r2SCAN, harmonic, at constant volume gives ScW2C3 [P63/mmc] a C_v (r2SCAN, harmonic, T = 298 K) of 105.6 J/(mol K). r2SCAN+rVV10, harmonic, at constant volume gives ordered PbTe0.5Se0.5 [R-3m] a C_v (r2SCAN, harmonic, T = 298 K) of 49.2 J/(mol K). r2SCAN, harmonic, at constant volume gives Ca7SnMo8O32 [I-4] (element: Sn) a C_v (r2SCAN, harmonic, T = 298 K) of 902 J/(mol K). r2SCAN, harmonic, at constant volume predicts that L10 PdCd has a C_v (r2SCAN, harmonic, T = 298 K) of 48.4 J/(mol K). r2SCAN, harmonic, at constant volume gives La12Ni6Pb [Im-3] a C_v (r2SCAN, harmonic, T = 298 K) of 467 J/(mol K). r2SCAN, harmonic, at constant volume predicts that Au [Fm-3m] has a C_v (r2SCAN, harmonic, T = 298 K) of 24.6 J/(mol K). In the lab, Au (Fm-3m) shows a heat capacity of 25.4 J/(mol K) (298.15 K, evaluated compilation). r2SCAN, harmonic, at constant volume gives ZnTi4N3 [Cmcm] a C_v (r2SCAN, harmonic, T = 298 K) of 153.6 J/(mol K). r2SCAN, harmonic, at constant volume gives chalcopyrite AgAlS2 a C_v (r2SCAN, harmonic, T = 298 K) of 87.6 J/(mol K).